Simulation summary

| formula | symmetry | system | method | remark | result | experiment |
|---|---|---|---|---|---|---|
| rubidium gold hydride Rb₂AuH₅ | No. 107 | - | HSE06 | without LO-TO splitting | maximum zone-center phonon frequency (no LO-TO splitting) 2093 cm^-1 | - |
| strontium metavanadate (SrV₂O₆) | No. 62 | at 300 kelvin | r2SCAN | - | a-axis lattice thermal conductivity 2.3 W m⁻¹ K⁻¹; κ_lat (b axis) 6.6 W m⁻¹ K⁻¹; κL,c 1.7 W m⁻¹ K⁻¹ | - |
| Au7Cu | Cmmm | - | PET-MAD-S 1.6 (machine-learned potential) | doubtful: it relaxed to a cell whose proportions differ from the given one's by over 8% | bulk modulus B 120 GPa | - |
| lanthanum oxytelluride (La₂O₂Te) | No. 139 | at 300 kelvin | r2SCAN | - | median vg (heat carriers, lowest-κ direction) 1.7 km s⁻¹; median phonon lifetime (heat-carrying modes, minimum-κ direction) 21 ps | - |
| mercury cadmium selenide HgCd₂Se₃ | No. 9 | - | r²SCAN+rVV10 | - | ΔE(VB1–VB2) 0.00 eV | - |
| indium monoselenide (InSe) | No. 12 | - | HSE06+D3 | - | calculated bandgap 1.9 eV | InSe (R3m): band gap = 1.26 eV (300 K, Photoluminescence) |
| barium tin oxide BaSn₃O₄ | No. 190 | - | r²SCANh | - | net spin moment 0.0 Bohr magnetons per atom | - |
| Na₂SiS₃ | No. 36 | - | r²SCAN+rVV10 | - | bulk modulus B 34 GPa | - |